PBE predicts that CaCO₃ in Ama2 has a calculated smallest valence-to-conduction band separation at the same k-point of 4.93 eV. CHGNet 0.3.0 (machine-learned potential) gives fluorite-type AuGa₂ (-1.5% strain applied along the [001] axis) an E_strained − E_unstrained of 0.113 meV atom⁻¹ and a longitudinal stress in uniaxial tension (+) or compression (−) of -0.151 GPa. r2SCAN+rVV10 gives CsCu₂VS₄ in Pma2 a density of 3.51 g/cm^3, a formation energy with respect to competing phases of 32 meV atom⁻¹ and a cohesion energy of 4.26 eV atom⁻¹. r2SCAN+rVV10 predicts that LiH₅TeO₆ in P1 (non-spin-polarized) has a calculated smallest valence-to-conduction band separation at the same k-point of 3.81 eV. phonons alone in PBEsol, at 300 K predicts that NaCa₃N in P6₃/mmc has an electronic mean free path ℓ at T = 300 K of 16.7 nm. r2SCAN+rVV10 gives LiGe₂N₃ in Cmc2₁ a density of 4.94 g/cm^3, a formation energy with respect to competing phases of 39 meV atom⁻¹ and a cohesion energy of 4.49 eV atom⁻¹. r2SCAN+U gives LiCuFe₂O₄ in Pm a density of 4.51 g/cm^3 and a formation energy with respect to competing phases of 82 meV atom⁻¹. r2SCAN predicts that CoAgAl₃ in P3m1 has a minimum optical phonon frequency ω_min at the Γ point (imaginary modes negative) of 147.8 cm-1. r2SCAN gives LaY in Fd3̄m a formation energy of 0.0 eV atom⁻¹. PBEsol gives ordered AlP₀.₅As₀.₅ in P4̄m2 a VRH shear modulus G of 42.46 GPa, an E_VRH of 108.1 GPa, an elastic constant C11 of 144.9 GPa, an elastic constant C12 of 33.65 GPa and an elastic constant C13 of 60.24 GPa. perturbation theory (r2SCAN) gives 2H-ZnS (temperature: 300, bands: hse06, carriers: holes, doping: 19) an ε_∞ (AMSET input) of 5.4. optB88-vdW gives KAuBr₂ in P3̄m1 a minimum optical phonon frequency ω_min at the Γ point (imaginary modes negative) of 29.66 cm-1. r2SCAN gives La2Cu9Cd8 in R-3m a density of 8.57 g/cm^3, a cohesion energy of 2.81 eV atom⁻¹ and a DOS(E_F) of 0.40 per eV per atom. Experiment gives unstrained KTaO3 (Pm-3m) a smallest direct gap of 4.35 eV (single crystal, spectroscopic ellipsometry). GW (G₀W₀@LDA) gives KTaO₃ in Pm3̄m (biaxially strained by -3.6% in the (001) plane) a calculated minimum direct energy gap of 4.372 eV. When ZnO (F-43m) is measured, the band gap is 3.27 eV (zinc blende). PBE0@PBE predicts that B3 ZnO has a calculated minimum direct energy gap of 3.161 eV. r2SCAN predicts that InSe, doped with 10^18 cm⁻³ Cd, grown at 325 °C with anion share 0.6 has a log₁₀ of the hole density in cm⁻³ of 17.57, an acceptor level E_A of 0.0587 eV, a base-10 logarithm of the compensating charge per cubic centimeter of 17.32 and a supersaturation (μ − μ_sat) of 0.316 eV.